ordered In$_{0.8}$Al$_{0.2}$P$_{0.8}$Sb$_{0.2}$ (Imm2, orthorhombic) (under uniaxial strain of +1.5% in the [010] direction) was studied in r2SCAN, where its lowest Γ-point phonon frequency excluding acoustic modes (imaginary reported as negative) equals 39.79 1/cm.
HfCl4 (I-42m) (on the lattice of TiCl4) was studied in vdW-DF-cx, where its lowest Γ-point phonon frequency excluding acoustic modes (imaginary reported as negative) equals 73.21 1/cm.
Experiment gives unstrained GeO2 (P42/mnm) an electronic permittivity of 4.1 (in the basal plane). Experiment gives unstrained GeO2 (hexagonal, P3121) a size of the birefringence of 0.04. Experiment gives unstrained GeO2 (quartz, P3121) a refractive index of 1.735. Within r2SCAN, alpha-quartz germanium dioxide ((0001)-plane biaxial strain: +1.5%) is found to have a lowest Γ-point phonon frequency excluding acoustic modes (imaginary reported as negative) of 115.7 1/cm, a mean electronic dielectric constant ε$_{∞}$ of 2.911, a long-wavelength index of refraction (isotropic average) of 1.706 and a n$_{e}$ − n$_{o}$ of 0.018.
TaTi$_{2}$N$_{3}$ (P6$_{3}$mc, hexagonal) was studied in MACE-MPA-0 (machine-learned potential), where its lowest Γ-point phonon frequency excluding acoustic modes (imaginary reported as negative) equals 47.71 1/cm.
Within r2SCAN+D3(BJ), PtSnTe$_{3}$S (P3m1, trigonal) is found to have a lowest Γ-point phonon frequency excluding acoustic modes (imaginary reported as negative) of 28.01 1/cm.
Within PBEsol, ordered Ba$_{0.5}$Sr$_{0.5}$ZnSi (P-3m1, trigonal) is found to have a lowest Γ-point phonon frequency excluding acoustic modes (imaginary reported as negative) of 77.09 1/cm.
La2PtAu (P4/mmm) was studied in PET-OMat-S (machine-learned potential), where its lowest Γ-point phonon frequency excluding acoustic modes (imaginary reported as negative) equals 45.96 1/cm.
ordered NaNbSe$_{1.5}$S$_{0.5}$ (P3m1, trigonal) was studied in MACE-MPA-0 (machine-learned potential), where its lowest Γ-point phonon frequency excluding acoustic modes (imaginary reported as negative) equals 40.35 1/cm.
L10 MnNi (P4/mmm, tetragonal) was studied in r2SCAN, where its lowest Γ-point phonon frequency excluding acoustic modes (imaginary reported as negative) equals 255.6 1/cm.
Within rVV10, RuPtCuAl (F-43m, cubic) is found to have a lowest Γ-point phonon frequency excluding acoustic modes (imaginary reported as negative) of 117.5 1/cm.
CuAuCdSiTe$_{4}$ (I-4, tetragonal) was studied in PBEsol, where its lowest Γ-point phonon frequency excluding acoustic modes (imaginary reported as negative) equals 27.15 1/cm.
Within r2SCAN, Ba$_{3}$PtO$_{4}$ (I4/mmm, tetragonal) ((001)-plane biaxial strain: +1%) is found to have a lowest Γ-point phonon frequency excluding acoustic modes (imaginary reported as negative) of 36.53 1/cm, a mean electronic dielectric constant ε$_{∞}$ of 4.994, a long-wavelength index of refraction (isotropic average) of 2.235 and a n$_{e}$ − n$_{o}$ of -0.209.
Within HSE06, Hf$_{2}$Sn (Cmmm, orthorhombic) ((100)-plane biaxial strain: +2%) is found to have a lowest Γ-point phonon frequency excluding acoustic modes (imaginary reported as negative) of 81.07 1/cm.
Within PBEsol, Hg$_{3}$Be$_{2}$Se$_{5}$ (R3m, rhombohedral) is found to have a lowest Γ-point phonon frequency excluding acoustic modes (imaginary reported as negative) of 14.61 1/cm.
Within r2SCAN, GaBP$_{2}$ (R3m, rhombohedral) is found to have a lowest Γ-point phonon frequency excluding acoustic modes (imaginary reported as negative) of 138.6 1/cm, a lattice thermal conductivity (κ$_{xx}$ + κ$_{yy}$ + κ$_{zz}$)/3 at 300 K of 51.00 W/(m K), a basal-plane (⊥ c) lattice thermal conductivity at T = 300 K of 51.88 W/(m K), a lattice thermal conductivity κ$_{L}$ along c at 300 K of 49.24 W/(m K) and an isotopically pure lattice thermal conductivity κ$_{pure}$ at 300 K, averaged over x, y and z of 55.31 W/(m K).
InGa$_{2}$As$_{3}$ (C2/m, monoclinic) was studied in PBEsol, where its lowest Γ-point phonon frequency excluding acoustic modes (imaginary reported as negative) equals 39.26 1/cm, its lattice thermal conductivity (κ$_{xx}$ + κ$_{yy}$ + κ$_{zz}$)/3 at 300 K equals 12.40 W/(m K) and its isotopically pure lattice thermal conductivity κ$_{pure}$ at 300 K, averaged over x, y and z equals 12.46 W/(m K).